Calculated properties

Within HSE06, NaLuTe2 [P-3m1] is found to have a theoretical direct band gap of 2.89 eV. sulvanite-type copper niobium selenide was studied in HSE06, where its theoretical direct band gap equals 2.70 eV. Experimentally, Cu3NbSe4 (P-43m) has a smallest direct gap of 2.45 eV (powder, optical absorption). KGeBrCl2 [Pna21] was studied in HSE06, where its theoretical direct band gap equals 3.02 eV. Within HSE06, PbGe2S3 [Cmc21] is found to have a theoretical direct band gap of 1.40 eV. Within HSE06, Hg3Li2S4 [P-1] is found to have a theoretical direct band gap of 2.73 eV. Within HSE06, RbLuHf2O6 [P-3m1] is found to have a theoretical direct band gap of 5.73 eV, a density ρ of 8.90 g/cc and an E_compound − E_competing phases of 118 meV/atom. aluminum tetraoxycarbide [Cmc21] was studied in HSE06, where its theoretical direct band gap equals 5.30 eV, its density ρ equals 2.74 g/cc and its E_compound − E_competing phases equals -14 meV/atom. MoZnTeO6 [P21212] was studied in HSE06, where its theoretical direct band gap equals 4.34 eV. rubidium germanium chloride [Pc] was studied in HSE06, where its theoretical direct band gap equals 3.28 eV. In the lab, RbGeCl3 (P21/m) shows an optical gap of 3.9 eV (powder, UV-visible absorption edge). AgLiCl2 [P63mc] was studied in HSE06, where its theoretical direct band gap equals 4.40 eV. Within HSE06, CrCs2Se2 [Immm] is found to have a theoretical direct band gap of 2.76 eV. Within HSE06, Ba2OTe [P4/nmm] is found to have a theoretical direct band gap of 2.65 eV, a density ρ of 5.40 g/cc and an E_compound − E_competing phases of -44 meV/atom. When it is measured, the band gap is 2.93 eV (single crystal, optical absorption edge).